Computed values

Nb2Ni (Fmmm), Fmmm order
functional: r2SCAN+rVV10
mean atomic volume: 15.3 Å³/atom

AgHg<sub>2</sub>PO<sub>4</sub> (No. 55)
functional: r²SCAN
mean atomic volume: 15.6 Å³/atom
experiment: volume 15.33 Å³/atom (diffraction)

KHoS2 (R-3m)
functional: r²SCAN
mean atomic volume: 25.5 Å³/atom
experiment: volume 25.39 Å³/atom (303 K, diffraction)

Co3Se4 (C2/m)
functional: r2SCAN+rVV10
mean atomic volume: 16.6 Å³/atom
experiment: volume 16.29 Å³/atom (diffraction)

Hf<sub>6</sub>RuRh<sub>5</sub> (No. 65)
functional: r²SCAN
mean atomic volume: 17.1 Å³/atom

orthorhombic FrAuO2 (Cmcm)
functional: r2SCAN+rVV10
mean atomic volume: 25.0 Å³/atom

Pb<sub>3</sub>SiO (No. 221)
functional: LAK
mean atomic volume: 26.2 Å³/atom

Ca<sub>3</sub>Cu<sub>6</sub>Zn<sub>2</sub> (No. 229)
functional: r²SCAN
mean atomic volume: 17.4 Å³/atom

VNiC (No. 131)
functional: r²SCAN
mean atomic volume: 10.3 Å³/atom

Mg<sub>3</sub>Nb<sub>2</sub>O<sub>8</sub> (No. 15)
functional: r²SCAN
mean atomic volume: 11.0 Å³/atom

CuVS<sub>3</sub> (No. 62)
functional: r²SCAN
mean atomic volume: 18.0 Å³/atom

ditantalum silicide (No. 140)
functional: vdW-DF-C09
mean atomic volume: 15.9 Å³/atom

MnFe<sub>2</sub>In (No. 225)
functional: DFT-LDA
remark: not the ground state; doubtful
mean atomic volume: 12.2 Å³/atom

Ba<sub>2</sub>Sr<sub>6</sub>Pd (No. 225)
functional: r²SCAN
mean atomic volume: 52.9 Å³/atom

indium tellurate (No. 150)
functional: r2SCAN+rVV10
mean atomic volume: 12.3 Å³/atom

HgCd<sub>3</sub>S<sub>3</sub>Se (No. 160)
functional: MACE-MPA-0 (machine-learned potential)
mean atomic volume: 27.5 Å³/atom

La<sub>2</sub>NiO<sub>3</sub>F<sub>2</sub> (No. 15)
functional: r2SCAN+U
mean atomic volume: 13.4 Å³/atom

γ-zirconium monohydride (No. 131), -0.8% biaxial strain parallel to (001)
functional: r²SCAN
mean atomic volume: 13.0 Å³/atom
experiment: unstrained ZrH (P42/mmc): volume 13.01 Å³/atom (diffraction)

Ti<sub>5</sub>Ru<sub>4</sub>Al (No. 123)
functional: r²SCAN
mean atomic volume: 14.7 Å³/atom

Ti<sub>2</sub>CoAl<sub>5</sub> (No. 123), at 4.5 GPa
functional: DFT-LDA
remark: doubtful
mean atomic volume: 13.7 Å³/atom

ScZrGe<sub>2</sub>As<sub>2</sub> (No. 99)
functional: GGA-PBEsol
mean atomic volume: 18.5 Å³/atom

AgCuNiSnTe4 (I-4)
functional: MACE-MPA-0 (machine-learned potential)
mean atomic volume: 29.3 Å³/atom

ZrTi2SnSe8 (P2/m)
functional: rev-vdW-DF2
mean atomic volume: 23.9 Å³/atom

Sr2TiGeO6 (Fm-3m)
functional: r²SCAN
mean atomic volume: 11.4 Å³/atom